We ran DFT (r2SCAN) on NdMnGe in P4/nmm and found that its mean Bader charge (Nd) is 1.21 e, its mean Bader charge (Mn) is 0.42 e and its mean Bader charge (Ge) is -1.63 e.
We ran hybrid DFT (HSE06) on orthorhombic Al2GaF7 in #26 and found that its calculated band gap is 1.63 eV.
When SiAlON glass (31.7 at.% Si, 4.7 at.% Al, 49.6 at.% O and 14 at.% N) is calculated with r2SCAN+rVV10 (remark: a learned potential made the glass), the density is 2.52 g/cm³.
When L12 SnNi3 is calculated with DFT (r2SCAN) (remark: doubtful), the phonon-limited resistivity at 300 K is 36.2 μΩ cm. Experiment gives SnNi3 (P63/mmc) a resistivity of 6.5 μΩ cm (single crystal, 300 K, resistivity with current along c).
We ran r2SCAN+rVV10 with HSE06 band edges on a film of FeAs2(101) on cubic PbTiO3(100) and found that its valence offset (film less substrate) is 1.67 eV and its conduction offset (film less substrate) is 0.284 eV.
We ran r2SCAN+U on monoclinic OsCrLi4O6 in #5 and found that its hole mass (along a) is 6.0 m_e, its hole mass (along b) is 9.2 m_e and its hole mass (normal to the ab plane) is 22 m_e.
When orthorhombic Al2Ga2Sb2O9 in #55 (temperature: 300) is calculated with hybrid DFT (HSE06), the lattice thermal conductivity in its best direction at 300 K by the Boltzmann equation in HSE06 is 11.47 W/(m K), the mean lattice thermal conductivity with one isotope of each element at 300 K by the Boltzmann equation in HSE06 is 9.38 W/(m K), the share of the heat-carrying phonons' scattering that is by four-phonon collisions at 300 K by the Boltzmann equation in HSE06 is 4.3 %, the free path beyond which half of the heat is carried at 300 K by the Boltzmann equation in HSE06 is 108.6 nm, the lattice thermal conductivity along a at 300 K by the Boltzmann equation in HSE06 is 7.89 W/(m K) and the lattice thermal conductivity along b at 300 K by the Boltzmann equation in HSE06 is 8.56 W/(m K).
We ran r2SCAN with spin–orbit coupling on orthorhombic GeAsSe in #52 and found that its undoped carriers of each sign (900 K) is 6.2e+15 per cm³.
We ran r2SCAN+rVV10 on orthorhombic BeHgTe2 in #26 and found that its mean Bader basin volume (Hg) is 28.2 Å³, its mean Bader basin volume (Be) is 3.2 Å³ and its mean Bader basin volume (Te) is 40.1 Å³.
When a single Ba ↔ In site swap in orthorhombic In2Ba2O5 in #46 (charge: 0) is calculated with DFT (r2SCAN), the energy to exchange two nearby atoms is 2.17 eV.
We ran hybrid DFT (HSE06) on ilmenite SnCdO3 in #148 and found that its calculated least direct gap is 2.87 eV, its calculated band gap with spin-orbit coupling is 2.79 eV and its calculated least direct gap with spin-orbit coupling is 2.87 eV. Experiment gives it a band gap of 3.07 eV (ilmenite).
We ran DFT (PBEsol) on orthorhombic TaYN2O in #26 and found that its lowest optical phonon at the zone centre (negative if imaginary) is 82.35 cm⁻¹.